| Crystal | Symmetry | Functional | Result | measured |
|---|---|---|---|---|
| tetragonal Bi3 Cu1 Pd12 | P4/mmm, #123 | r2SCAN | energy above hull (E$_{hull}$) 10 meV per atom; cohesive energy 3.95 eV/atom; total density of states (TDOS) at E$_F$ 0.43 per eV per atom; bare electronic specific heat coefficient γ 16.3 mJ/(mol K²); ρ 12.4 g/cm^3; formation energy with SOC -0.156 eV/atom | - |
| tetragonal Al8 Si1 | I4/mmm, #139 | r2SCAN | energy above hull (E$_{hull}$) 64 meV per atom; cohesive energy 3.65 eV/atom; total density of states (TDOS) at E$_F$ 0.38 per eV per atom; bare electronic specific heat coefficient γ 8.10 mJ/(mol K²); ρ 2.88 g/cm^3 | - |
| tetragonal Ir1 Nb2 Pd1 | P4/mmm, #123 | r2SCAN | energy above hull (E$_{hull}$) 38 meV per atom; cohesive energy 6.49 eV/atom; total density of states (TDOS) at E$_F$ 0.78 per eV per atom; bare electronic specific heat coefficient γ 7.36 mJ/(mol K²); ρ 12.57 g/cm^3; formation energy with SOC -0.466 eV/atom | - |
| cubic La7 Mn8 O24 Sr1 | Pm-3m, #221 | r²SCAN+U | energy above hull (E$_{hull}$) 27 meV per atom; total density of states (TDOS) at E$_F$ 0.07 per eV per atom; bare electronic specific heat coefficient γ 6.8 mJ/(mol K²); ρ 6.61 g/cm^3 | - |
| orthorhombic Cu1 La4 Rh3 | Pmm2, #25 | r2SCAN | energy above hull (E$_{hull}$) 24 meV per atom; cohesive energy 5.13 eV/atom; total density of states (TDOS) at E$_F$ 0.62 per eV per atom; bare electronic specific heat coefficient γ 11.76 mJ/(mol K²); ρ 8.04 g/cm^3 | - |
| La2MnSi2 | C2/m | r2SCAN | energy above hull (E$_{hull}$) 9 meV per atom; cohesive energy 4.77 eV/atom; total density of states (TDOS) at E$_F$ 0.10 per eV per atom; bare electronic specific heat coefficient γ 1.15 mJ/(mol K²); ρ 5.41 g/cm^3 | - |
| rhombohedral C3 P1 Zr4 | R-3m, #166 | r2SCAN | energy above hull (E$_{hull}$) 16 meV per atom; cohesive energy 7.25 eV/atom; total density of states (TDOS) at E$_F$ 0.15 per eV per atom; bare electronic specific heat coefficient γ 2.80 mJ/(mol K²); ρ 6.24 g/cm^3 | - |
| monoclinic As2 Ca1 | P2$_1$/m, #11 | r2SCAN | energy above hull (E$_{hull}$) 19 meV per atom; cohesive energy 3.47 eV/atom; total density of states (TDOS) at E$_F$ 0.008 per eV per atom; bare electronic specific heat coefficient γ 0.06 mJ/(mol K²); ρ 4.55 g/cm^3 | - |
| orthorhombic In1 Ru1 Sc1 | Cmcm, #63 | r2SCAN | energy above hull (E$_{hull}$) 20 meV per atom; cohesive energy 4.73 eV/atom; total density of states (TDOS) at E$_F$ 0.20 per eV per atom; bare electronic specific heat coefficient γ 1.38 mJ/(mol K²); ρ 7.77 g/cm^3 | - |
| tetragonal Fe3 V2 | I4/mmm, #139 | r2SCAN | energy above hull (E$_{hull}$) 25 meV per atom; cohesive energy 4.76 eV/atom; total density of states (TDOS) at E$_F$ 0.60 per eV per atom; bare electronic specific heat coefficient γ 7.05 mJ/(mol K²); ρ 7.19 g/cm^3 | - |
| ScMg4Cu5 | P4/mmm | r2SCAN | energy above hull (E$_{hull}$) 65 meV per atom; cohesive energy 3.13 eV/atom; total density of states (TDOS) at E$_F$ 0.37 per eV per atom; bare electronic specific heat coefficient γ 8.8 mJ/(mol K²); ρ 4.89 g/cm^3 | - |
| TaNiB | Pnma | r2SCAN | energy above hull (E$_{hull}$) 0.0 meV per atom; cohesive energy 6.94 eV/atom; total density of states (TDOS) at E$_F$ 0.08 per eV per atom; bare electronic specific heat coefficient γ 0.54 mJ/(mol K²); ρ 12.79 g/cm^3; formation energy with SOC -0.670 eV/atom | - |
| monoclinic Mg3 Mn4 S8 | C2/m, #12 | r2SCAN | energy above hull (E$_{hull}$) 34 meV per atom; cohesive energy 4.02 eV/atom; total density of states (TDOS) at E$_F$ 0.17 per eV per atom; bare electronic specific heat coefficient γ 6.1 mJ/(mol K²); ρ 3.37 g/cm^3 | - |
| Cs2LiPuAt6 | Fm-3m | r²SCAN+rVV10 | energy above hull (E$_{hull}$) 37 meV per atom; total density of states (TDOS) at E$_F$ 1.02 per eV per atom; bare electronic specific heat coefficient γ 24.0 mJ/(mol K²); ρ 6.34 g/cm^3; formation energy with SOC -1.208 eV/atom | - |
| cubic Ni2 Sn1 Ti1 | Fm-3m, #225 | r2SCAN | energy above hull (E$_{hull}$) 55 meV per atom; cohesive energy 4.74 eV/atom; total density of states (TDOS) at E$_F$ 0.58 per eV per atom; bare electronic specific heat coefficient γ 5.48 mJ/(mol K²); ρ 8.45 g/cm^3; formation energy with SOC -0.427 eV/atom | Sommerfeld coefficient = 6.88 mJ/(mol K²) (Heusler), density = 8.35 g/cm³ (AlCu2Mn type, powder, X-ray density), formation enthalpy = -187 kJ/mol, or -0.485 eV/atom (298 K, direct reaction calorimetry) |
| cubic Ag1 F6 Fr2 Pb1 | Fm-3m, #225 | r2SCAN | energy above hull (E$_{hull}$) 6 meV per atom; total density of states (TDOS) at E$_F$ 0.16 per eV per atom; bare electronic specific heat coefficient γ 3.8 mJ/(mol K²); ρ 7.28 g/cm^3; formation energy with SOC -2.329 eV/atom | - |